Simulation summary

A Rh_V center in gurimite (barium orthovanadate) (1 in 4) was studied in r2SCAN+rVV10 (remark: doubtful), where its calculated width of the largest electronic gap close to E_F equals 1.544 eV. Experimentally, undoped Ba3V2O8 (R-3m) has a band gap of 3.57 eV (powder, UV-vis diffuse reflectance).
A Mn_Ag center in ScAgSn2Se4 (No. 10) (1 in 4) was studied in HSE (remark: doubtful: the moment doesn't fit the electron count, so bands are partly filled on this k-mesh), where its calculated width of the largest electronic gap close to E_F equals 0.735 eV, its calculated HOMO-LUMO gap equals 0.000 eV, its total spin magnetic moment of the cell equals 5.005 Bohr magnetons and its largest atomic spin magnetic moment equals 4.497 Bohr magnetons.
Within r²SCAN, P substituting for O in rutile SnO2 (P42/mnm) (6.25% P) is found to have a calculated width of the largest electronic gap close to E_F of 0.708 eV and a calculated HOMO-LUMO gap of 0.708 eV. Experimentally, SnO2 (P42/mnm) has a band gap of 3.7 eV (n-type).
An O_i× center in GaAl7P4As4 (No. 1) (32-atom cell) was studied in HSE, where its calculated width of the largest electronic gap close to E_F equals 2.037 eV and its calculated HOMO-LUMO gap equals 2.037 eV.
A neutral Te-on-Se antisite in MgHg3Se2Te2 (Cmm2) (32-atom cell) was studied in HSE, where its calculated width of the largest electronic gap close to E_F equals 0.674 eV and its calculated HOMO-LUMO gap equals 0.674 eV.
Within GGA-PBEsol, Sb substituting for Ca in CaAgTaS4 (Cmcm) (1 in 4) is found to have a calculated width of the largest electronic gap close to E_F of 1.368 eV and a calculated HOMO-LUMO gap of 0.000 eV.
K substituting for Ti in ilmenite-type NiTiO3 (1 in 8) was studied in RS-DDH (remark: not the ground state; doubtful), where its calculated width of the largest electronic gap close to E_F equals 1.405 eV.
Within GW (G0W0 from r2SCAN), ordered Ge0.5Si0.5O2 (No. 82) is found to have a calculated width of the largest electronic gap close to E_F of 8.179 eV and a calculated HOMO-LUMO gap of 8.179 eV.
Within r2SCAN0, a neutral La-on-Ga antisite in rhombohedral LaGaO3 (R-3c) (30-atom cell) is found to have a calculated width of the largest electronic gap close to E_F of 6.381 eV and a calculated HOMO-LUMO gap of 6.381 eV. Experimentally, undoped LaGaO3 (orthorhombic perovskite, Pnma) has a band gap of 4.4 eV.
stannite CZGeS was studied in LDA, where its calculated width of the largest electronic gap close to E_F equals 0.352 eV and its calculated HOMO-LUMO gap equals 0.352 eV. As measured, it has a band gap of 2.25 eV (stannite, 300 K, direct).
A V_Te× center in BeGaAlTe4 (No. 82) (35-atom cell) was studied in r2SCAN+D4, where its calculated width of the largest electronic gap close to E_F equals 1.195 eV and its calculated HOMO-LUMO gap equals 1.195 eV.
Within HSE, Sn substituting for Ga (next to 3 As and 1 Sb) in Ga5Al2As3Sb4 (Imm2) (1 in 10) is found to have a calculated width of the largest electronic gap close to E_F of 0.324 eV and a calculated HOMO-LUMO gap of 0.000 eV.
Within LDA, a neutral S-on-Te antisite in Mo2SSe2Te (R3m) (24-atom cell) is found to have a calculated width of the largest electronic gap close to E_F of 0.489 eV and a calculated HOMO-LUMO gap of 0.489 eV.
Tl2Se2O5 (P1) was studied in HSE, where its calculated width of the largest electronic gap close to E_F equals 4.637 eV and its calculated HOMO-LUMO gap equals 4.637 eV.
Within HSE, Li substituting for Pb (next to 2 S, 1 Se and 3 Te) in Pb8S3SeTe4 (R-3m) (1 in 16) is found to have a calculated width of the largest electronic gap close to E_F of 0.831 eV and a calculated HOMO-LUMO gap of 0.000 eV.
ordered PbSe0.25Te0.75 (No. 2) was studied in r2SCAN+rVV10, where its calculated width of the largest electronic gap close to E_F equals 0.910 eV and its calculated HOMO-LUMO gap equals 0.910 eV.